We ran r2SCAN+rVV10 on K$_2$PbCl$_4$F$_2$ (space group C2/m) and found that its average volume per atom is 24.2 Å3/atom. When CdZn$_4$Se$_5$ (space group I$\bar{4}$m2) is calculated with HSE06+D3, the calculated energy band gap is 2.22 eV. In experiments on Cd0.2Zn0.8Se (alloy, zincblende, F-43m), the band gap is 2.37 eV (film, 300 K, spectroscopic ellipsometry). We ran r2SCAN shifted to the HSE06 gap on Li$_2$HfN$_2$ (space group P$\bar{3}$m1) and found that its ordinary refractive index at 589 nm is 2.69 and its real part of the refractive index for E ∥ c at 589 nm is 2.39. We ran DFT (r2SCAN) on ScHf$_7$ (space group Immm) and found that its interband part of Im ε(ω) at a photon energy of 3 eV is 16 and its interband part of Im ε(ω) at a photon energy of 5 eV is 8.3. When LaMg2Pd4Zn (space group R-3m) is calculated with DFT (r2SCAN), the absolute value of the nuclear quadrupole coupling constant of magnesium is 5.39 MHz, the highest Mg NQR frequency is 1.62 MHz, the principal component of the electric field gradient at the zinc site is -0.41 ×10²¹ V/m², the asymmetry parameter of the electric field gradient at Zn is 0.00, the absolute value of the nuclear quadrupole coupling constant of zinc is 1.21 MHz and the highest Zn NQR frequency is 0.363 MHz. When Ag$_2$AuGa$_8$ (space group C2/m) is calculated with DFT (r2SCAN), the width of the hyperbolic region is 0.00 eV and the interband ε$_2$ averaged over 800–2500 nm is 77. When trirutile LiNbWO$_6$ is calculated with DFT (r2SCAN), the centre wavenumber of the strongest Raman band is 975 1/cm, the integrated intensity of the strongest Raman line as a percentage of the total is 21, the Raman efficiency dS/dΩ of the most intense line is 460 ×10⁻⁹ per cm per sr, the total Raman scattering efficiency S is 2200 ×10⁻⁹ per cm per sr and the average electronic dielectric constant is 4.97. When IrSn2 (space group Fm-3m) is calculated with DFT (r2SCAN), the one-dimensional rms displacement of Ir atoms at 0 K is 0.032 Å and the one-dimensional rms displacement of Sn atoms at 0 K is 0.035 Å. When Hf2Ga on GaN(0001) is calculated with DFT (r2SCAN), the interface energy per unit area is -3.08 J/m². We ran DFT (r2SCAN) on MgMn$_2$Pt$_3$ (space group P4/mmm) and found that its principal component of the electric field gradient at the magnesium site is -0.68 ×10²¹ V/m², its asymmetry parameter of the electric field gradient at Mg is 0.00, its absolute value of the nuclear quadrupole coupling constant of magnesium is 3.28 MHz, its highest Mg NQR frequency is 0.985 MHz, its principal component of the electric field gradient at the manganese site is -2.19 ×10²¹ V/m² and its asymmetry parameter of the electric field gradient at Mn is 0.00. When BaMnS$_3$ (space group P6$_3$/mmc) is calculated with DFT (r2SCAN), the hull distance is 5 meV atom⁻¹, the cohesive energy per atom is 4.31 eV per atom and the density is 4.29 g/cm3. We ran DFT (r2SCAN) on CrFeNi2 (space group P4/mmm) and found that its bulk elastic modulus is 176 GPa. We ran HSE06+SOC on conduction electrons in α-CsPbCl$_3$ and found that its 600 K Seebeck coefficient when doped to 1e+18 carriers per cubic centimeter is -379 μV/K, its 600 K Seebeck coefficient when doped to 1e+19 carriers per cubic centimeter is -194 μV/K and its 600 K Seebeck coefficient when doped to 1e+20 carriers per cubic centimeter is -70 μV/K. When SrMg$_5$As$_4$ (space group P$\bar{3}$m1) is calculated with PET-OMat-S+D3(BJ) (machine-learned potential), the lowest optical-branch frequency at the BZ center (negative for an imaginary mode) is 69.36 1/cm, the Tr(κ$_L$)/3 at 300 K is 2.656 W m-1 K-1, the phonon thermal conductivity κ$_{ph}$ in the plane normal to c at 300 K is 2.626 W m-1 K-1, the c-axis lattice thermal conductivity at 300 K is 2.715 W m-1 K-1 and the mean κ$_{lat}$ of the monoisotopic crystal at T = 300 K is 2.676 W m-1 K-1. We ran DFT (r2SCAN) on Zr2AlSi2 (space group Immm) (remark: metallic, and in good metals electrons carry most of the heat) and found that its electronic thermal conductivity LσT at 300 K (Wiedemann–Franz) is 32 W m-1 K-1, its bulk modulus divided by modulus of rigidity is 1.63, its longitudinal acoustic velocity is 7.03 km/s, its transverse acoustic velocity is 4.08 km/s, its Debye-averaged speed of sound is 4.53 km/s, its Debye characteristic temperature is 523 K and its κ$_{min}$ is 1.3 W m-1 K-1. We ran DFT (r2SCAN) on Y$_2$Zn$_3$Al (space group Cm) and found that its reflectivity at 450 nm is 44 %, its reflectivity at 550 nm is 49 %, its reflectivity at 633 nm is 54 % and its reflectivity at 650 nm is 55 %.